DFT results

crystal  symmetry  system  theory  remark  result  expt.
MoPa₃  Fm3̄m  -  r2SCAN meta-GGA  the magnetic order is undecided  highest magnetic moment on any atom 0.24 Bohr magnetons; spontaneous magnetization 0.14 T; magnitude of the spin polarisation of the Fermi-level density of states 16 %; FM stabilisation energy against the most favourable competing order 1 meV per magnetic atom  -
Na2LaSbSe4  P2/m  -  r2SCAN+rVV10  -  ΔHf -1.36 eV per atom  -
HfSiS  P4/nmm  -  DFT (PBEsol)  -  C44 98.48 GPa; Voigt-Reuss-Hill Poisson ratio ν_VRH 0.217; longitudinal wave velocity of the polycrystalline aggregate 5.934 km/s; shear sound speed (polycrystalline) 3.568 km/s; θD from elastic constants 464.8 K  -
In₂BiSe₃I  R3m  -  r2SCAN with spin-orbit coupling  -  fraction of the CBM spin texture along a single axis (r2SCAN) 50 %; r2SCAN spin splitting at the conduction band minimum 231 meV; uniaxial share of the spin texture around the valence band maximum, calculated with r2SCAN 50 %; r2SCAN spin splitting at the valence band maximum 59 meV; r2SCAN k-linear spin-splitting coefficient at the CBM 2.23 eV Å  -
MgAl2  P-3m1  -  SevenNet-l3i5 (machine-learned potential)  -  cell volume per atom 18.6 Å³/atom  -
(0001)-oriented CrSr₃N₃ surface  P6₃/m  5.2 Å slab  r2SCAN meta-GGA  -  CBM depth below vacuum 1.78 eV  -
BeK₂Si₄O₁₀  P2₁/c  -  r2SCAN meta-GGA  -  magnetic moment 0.00 μB per atom  -
periclase (MgO)  -  ε_[001] = -0.8%, uniaxial  DFT (PBEsol)  -  reciprocal of the direction-averaged inverse hole effective mass 0.841 m_0; total energy per atom referenced to zero strain 0.558 meV per atom; σ_uniaxial (tensile > 0) -2.161 GPa  -
AgPdCrF6  F-43m  -  r2SCAN+U  -  D_calc 4.79 g/cm3; energy relative to the most stable decomposition products 70 meV per atom  -
WSSe  P3m1  sheet, 1 layer  PET-MAD-S 1.6+D3(BJ) (machine-learned potential)  -  cleavage energy 0.46 J/m2  -
ReMnO₄  Cm  -  r2SCAN meta-GGA  -  D_calc 7.77 g/cm3; energy relative to the most stable decomposition products 95 meV per atom; atomization energy per atom 5.46 eV per atom  -
MnMo₇C₄  P1  -  r2SCAN meta-GGA  -  highest magnetic moment on any atom 2.98 Bohr magnetons; spontaneous magnetization 0.00 T; magnitude of the spin polarisation of the Fermi-level density of states 0.0 %; FM stabilisation energy against the most favourable competing order -15 meV per magnetic atom  -
ZrNCl  P213  -  DD-r2SCANH with spin-orbit coupling  -  DD-r2SCANH minimum direct gap minus fundamental gap 0.40 eV  -
KLiMn2O4  Immm  -  r2SCAN+U+rVV10  -  magnetic moment 0.00 μB per atom  -
Ag₂La  P6/mmm  -  r2SCAN meta-GGA  -  D_calc 7.93 g/cm3; energy relative to the most stable decomposition products 7 meV per atom; atomization energy per atom 3.52 eV per atom; DOS(EF) 0.77 per eV per atom  -
CsInSe₂O₆  R3̄m  -  HSE06 hybrid DFT  -  calculated direct gap Eg^dir 5.40 eV  -
Li6BiSb  P4/mmm  1 + 1 superlattice  MS2  doubtful: it includes the strain energy of another functional's geometry  ΔHf -0.60 eV per atom  -
PbTlMg₄  P4/mmm  -  r2SCAN meta-GGA  -  D_calc 5.37 g/cm3; atomization energy per atom 2.06 eV per atom; DOS(EF) 0.297 per eV per atom  -
GeCl₄  I4̄3m  -  r2SCAN+rVV10  -  ω_max(Γ) without LO-TO splitting 438 cm^-1; Raman shift of the strongest line from 120 to 400 cm⁻¹ 388 cm^-1; absolute Raman efficiency of the dominant line in the 120–400 cm⁻¹ window 211.1 10⁻⁹ per cm and steradian; combined scattering efficiency of all Raman peaks from 120 to 400 cm⁻¹ (longitudinal optical phonons omitted) 410.3 10⁻⁹ per cm and steradian; area of the dominant Raman band in the 120–400 cm⁻¹ window normalised to the whole-spectrum area 46 %  -
TlB₆  Pm3̄m  -  r2SCAN meta-GGA  -  magnetic moment 0.00 μB per atom  -
BeH(NH2)  I212121  -  r2SCAN meta-GGA  -  D_calc 1.18 g/cm3; atomization energy per atom 3.59 eV per atom  -
CuCsCl₂  I4̄2d  -  DFT (PBE)  -  magnetic moment 0.00 μB per atom  -
Cr₂HgO₅  Cmcm  -  PBE+U  -  maximum local spin moment 2.070 Bohr magnetons  -
CsCl-type LiHg  Pm-3m  -  DFT-LDA  -  cell volume per atom 16.6 Å³/atom  volume 17.76 Å³/atom (diffraction)
RhPrSi  P2₁3  -  r2SCAN meta-GGA  4f moments left out  magnetic moment 0.00 μB per atom  -
AcTe3S  P4/nmm  -  r2SCAN+rVV10  -  ΔHf -1.19 eV per atom  -
GaSc₂Cu₃O₆  C2/m  -  DFT (PBEsol)  -  mean bond length at the Ga site for 6-fold coordination 2.005 Å; mean bond length at the Sc site for 6-fold coordination 2.111 Å  -
beta-cristobalite SiO₂  I4̄2d  -  DFT (PBEsol)  -  cell volume per atom 15.4 Å³/atom  SiO2 (P3221): volume 13.03 Å³/atom (diffraction)
CdCl2-type CdBr₂  -  two-dimensional crystal, 1-layer  PET-MAD-S 1.6+D3(BJ) (machine-learned potential)  -  ΔHf -1.17 eV per atom  -
Ti₃K₅O₆F₅  P2₁  -  r2SCAN+rVV10  -  wavenumber of the lowest optical phonon at the Γ point 19 cm^-1; highest Γ-point phonon frequency including LO–TO splitting 908 cm^-1  -
(C₂H₄O₂)₂(Cl₂)  P1̄  -  r2SCAN+D4  -  cell volume per atom 11.6 Å³/atom  -
KMnP  P4/nmm  -  HSE06 hybrid DFT  -  calculated E_gap 2.13 eV  -